Calculated properties

r2SCAN+U run on MgV₅O₁₀ (P1, No. 1) finished: saturation magnetisation μ_0M_s = 0.47 T
DFT-r2SCAN run on Gd₃CuGeS₇ (P6₃, No. 173) finished: saturation magnetisation μ_0M_s = 0.33 T
r2SCAN+rVV10 run on Tl₂Ac₂PaS₆ (C2/m, No. 12) finished: saturation magnetisation μ_0M_s = 0.033 T
DFT-r2SCAN run on MnFe4 (I4/m) finished: saturation magnetisation μ_0M_s = 2.69 T, spin polarisation at the Fermi level = -63 %
DFT-r2SCAN run on La₃YMg (C2/m, No. 12) finished: saturation magnetisation μ_0M_s = 0.015 T, spin polarisation at the Fermi level = -5 %
DFT-r2SCAN run on MnV3S8 (P63mc) finished: saturation magnetisation μ_0M_s = 0.32 T, spin polarisation at the Fermi level = 99 %
DFT-r2SCAN run on K₂NaSnF₈ (P2/m, No. 10) finished: saturation magnetisation μ_0M_s = 0.057 T
DFT-r2SCAN run on MnFe₂Ru (I4/mmm, No. 139) finished: saturation magnetisation μ_0M_s = 0.57 T, spin polarisation at the Fermi level = -6 %
DFT-r2SCAN run on La₅Ni₂In (I4/mcm, No. 140) finished: saturation magnetisation μ_0M_s = 0.027 T, spin polarisation at the Fermi level = -12 %
DFT-r2SCAN run on RaLaZnAmO₅ (Fmmm, No. 69) finished: saturation magnetisation μ_0M_s = 0.51 T
r2SCAN+rVV10 run on Eu2YbAsCl3 (P4/mmm) finished: saturation magnetisation μ_0M_s = 0.83 T, spin polarisation at the Fermi level = 95 %
r2SCAN+rVV10 run on In₂UTe₃ (C2/m, No. 12) finished: saturation magnetisation μ_0M_s = 0.13 T, spin polarisation at the Fermi level = 13 %
DFT-r2SCAN run on GdPd3 (Pm-3m) (remark: the magnetic order is undecided) finished: saturation magnetisation μ_0M_s = 0.00 T, abs(P(E_F)) = 0.00 %, energy of the lowest non-ferromagnetic order relative to the ferromagnetic state = -1 meV per magnetic atom; vs observed: saturation moment per atom = 1.75 μB (cubic AuCu3 type, 1.8 K, isothermal magnetisation)
r2SCAN+rVV10 run on Y2Ag2USe6 (P-1) finished: saturation magnetisation μ_0M_s = 0.079 T
DFT-r2SCAN run on CrNpOS₂ (C2/m, No. 12) finished: saturation magnetisation μ_0M_s = 0.56 T, spin polarisation at the Fermi level = 96 %
r2SCAN+U run on Ca₂Fe₂₂O₃₃ (P1, No. 1) finished: saturation magnetisation μ_0M_s = 0.52 T
DFT-r2SCAN run on Fe₂Rh₃Pd₃ (Pmmm, No. 47) finished: saturation magnetisation μ_0M_s = 1.01 T, spin polarisation at the Fermi level = 19 %
DFT-r2SCAN run on La₅Rh₂In (I4/mcm, No. 140) finished: saturation magnetisation μ_0M_s = 0.064 T, spin polarisation at the Fermi level = -8 %
r2SCAN+U run on CsKNpCl₆ (P3̄1c, No. 163) finished: saturation magnetisation μ_0M_s = 0.11 T
DFT-r2SCAN run on Sc₅SnGe₂ (I4/mcm, No. 140) finished: saturation magnetisation μ_0M_s = 0.064 T, spin polarisation at the Fermi level = 65 %
DFT-r2SCAN run on Fe₂Rh (I4/mmm, No. 139) finished: saturation magnetisation μ_0M_s = 2.12 T, spin polarisation at the Fermi level = -55 %
DFT-r2SCAN run on CeEuN₂ (R3̄m, No. 166) finished: saturation magnetisation μ_0M_s = 1.25 T, spin polarisation at the Fermi level = 95 %
DFT-r2SCAN run on Ta2FePd (P4/mmm) finished: saturation magnetisation μ_0M_s = 0.24 T, spin polarisation at the Fermi level = 37 %
DFT-r2SCAN run on Eu₂B₅O₉(OH)·H₂O (P1, No. 1) finished: saturation magnetisation μ_0M_s = 0.79 T